Calculated properties

afwillite (Ca$_3$Si$_2$O$_6$(OH)$_2$·2H$_2$O) | a hybrid's calculation of manganese's light (HSE06 ΔSCF on r²SCAN+U's structure, scaled to measurement) | energy of Mn²⁺'s emission 2.209 eV
MgO (#225) | a hybrid's calculation of manganese's light (HSE06 ΔSCF on r²SCAN+U's structure, scaled to measurement) | energy of Mn²⁺'s emission 1.637 eV
Sr$_3$AlO$_4$F (#140) | a hybrid's calculation of manganese's light (HSE06 ΔSCF on r²SCAN+U's structure, scaled to measurement) | energy of Mn²⁺'s emission 1.833 eV
SrZn$_2$O$_3$ (#71) | a hybrid's calculation of manganese's light (HSE06 ΔSCF on r²SCAN+U's structure, scaled to measurement) | energy of Mn²⁺'s emission 1.589 eV
double perovskite Ca$_2$ZnTeO$_6$ | a hybrid's calculation of manganese's light (HSE06 ΔSCF on r²SCAN+U's structure, scaled to measurement) | energy of Mn²⁺'s emission 1.886 eV
double perovskite Ca$_2$MgTeO$_6$ | a hybrid's calculation of manganese's light (HSE06 ΔSCF on r²SCAN+U's structure, scaled to measurement) | energy of Mn²⁺'s emission 1.917 eV
ilmenite MgTiO$_3$ | a hybrid's calculation of manganese's light (HSE06 ΔSCF on r²SCAN+U's structure, scaled to measurement) | energy of Mn²⁺'s emission 1.708 eV
Ca$_3$SiO$_5$ (#186) | a hybrid's calculation of manganese's light (HSE06 ΔSCF on r²SCAN+U's structure, scaled to measurement) | energy of Mn²⁺'s emission 1.746 eV
MgZnGaS$_3$Cl (#11) | a hybrid's calculation of manganese's light (HSE06 ΔSCF on r²SCAN+U's structure, scaled to measurement) | energy of Mn²⁺'s emission 1.8 eV